TiU$_3$K$_4$O$_{12}$ (I4/mmm) | r²SCAN+U shifted to the HSE06 gap | onset of direct absorption at 1 per μm: 4.14 eV | theoretical onset above band gap: 1.36 eV | onset of direct absorption at 10 per μm: 4.35 eV | direct absorption at 589 nm: 0.00 per μm | efficiency of an ideal solar cell 0.5 μm thick by direct absorption: 0.2 %
Pd$_4$KSe$_2$F$_4$ (P-42m) | r2SCAN meta-GGA | shear modulus: 11 GPa | Young's modulus: 30 GPa
PdTi on amorphous Al2O3 | r²SCAN with HSE06 band edges (remark: a learned potential made the glass; doubtful) | hole barrier: 4.368 eV
RuNaCs$_2$Cl$_6$ (P-3m1) | r²SCAN+rVV10 | largest spin moment within a sphere: 0.75 μB
Nb$_2$PbO$_6$ (C2/m) | PBEsol+U | hole mass (harmonic mean over directions): 0.699 m_e
amorphous Al47Si24Y19Ti10 oxide | r²SCAN+rVV10 (remark: a learned potential made the glass) | density: 3.424 g/cm³ | Young's modulus: 107.993 GPa | mean coordination of the cations: 4.835 | mean bond length: 1.912 Å | formation energy: -3.285 eV/atom
Pu$_2$AcCs$_3$Se$_6$ (C2/m) | r²SCAN+rVV10 | energy of formation: -1.91 eV/atom
half-Heusler SnPtZr, (100)-oriented surface, outermost layer Pt, subsurface ZrSn, from the bulk band edges | HSE06 hybrid DFT | surface electron affinity: 3.72 eV
Cu$_4$Y$_4$Rb$_2$S$_9$ (C2/m) | r2SCAN meta-GGA | energy above hull: 1 meV/atom | cohesive energy: 4.82 eV/atom | density: 4.30 g/cm³
Ni$_2$PtSi$_4$ (R-3m), pressurized to 9 GPa | DFT (PBEsol) (remark: without LO-TO splitting) | top optical phonon: 415 cm-1
AlMn$_3$La$_3$SrSi$_4$B$_{12}$ (P1) | r2SCAN meta-GGA | net moment: 0.00 μB/atom
In$_2$AgSbTe$_2$ (I-4m2) | r²SCAN+rVV10 | density: 5.84 g/cm³ | energy above competing phases: 17 meV/atom | cohesive energy: 2.99 eV/atom
SrHfF6 (Fm-3m) | r2SCAN meta-GGA | energy of formation: -4.13 eV/atom
AlY$_2$Mg (Fm-3m) | r2SCAN meta-GGA (remark: without LO-TO splitting) | top optical phonon: 241 cm-1
MoTeS (R3m) | HSE06 hybrid DFT | theoretical least direct gap: 1.84 eV | theoretical band gap with spin-orbit coupling: 0.92 eV | theoretical least direct gap with spin-orbit coupling: 1.67 eV
AgCuRuO4 (Imma) | r2SCAN meta-GGA | nearest neighbours (Cu–O): 1.95 Å | nearest neighbours (Ru–O): 1.97 Å | nearest neighbours (Ag–O): 2.23 Å
Ta3NbHf2C6 (P3m1) | PBEsol+DMFT | largest lasting moment of a d shell in the paramagnet: 0.000 μB | largest instantaneous moment of a d shell: 1.654 μB | mass enhancement of the quasiparticles: 1.013
alpha-quartz SiO$_2$, oxygen monovacancy complexed with an oxygen monovacancy (VO–VO) | HSE06 hybrid DFT | metastable transition level above valence band (+1/0): 2.07 eV | metastable transition level below conduction band (+1/0): 5.71 eV
C14 Fe$_2$Sc | AM05 | net moment: 0.78 μB/atom; vs expt.: net moment 0.773 μB/atom (at 4 K, from magnetisation isotherms, on a powder)
RuMg$_2$Ag$_3$O$_6$ (C2/m) | r2SCAN meta-GGA (remark: elastically unstable) | elastic constant (C11): 210 GPa | elastic constant (C12): 78.6 GPa | elastic constant (C13): 64.0 GPa | elastic constant (C22): 246 GPa | elastic constant (C23): 100 GPa | elastic constant (C33): 234 GPa
Rh$_7$La$_3$P$_2$ (Cmmm) | r2SCAN meta-GGA | mean interband ε2 from 800 to 2500 nm: 33
La$_8$P$_3$S$_5$ (R-3m) | r²SCAN+rVV10 | nearest neighbours (La–P): 2.94 Å | nearest neighbours (La–S): 2.97 Å
CrK$_2$H$_2$F$_8$ (P2$_1$/c) | r²SCAN+U shifted to the HSE06 gap | refractive index at long wavelengths: 1.46 | electronic permittivity: 2.13 | refractive index at 589 nm: 1.47 | birefringence at long wavelengths: 0.072 | birefringence at 589 nm: 0.081 | Abbe number: 42
CoS$_2$H (P2$_1$/m) | r²SCAN+rVV10 | electron mass within layers: 0.48 m_e | electron density of states mass: 1.2 m_e | effective density of conduction states at 300 K: 3.1e+19 per cm³ | distance to the next conduction band: 0.37 eV | hole mass: 2.0 m_e | hole mass within layers: 1.7 m_e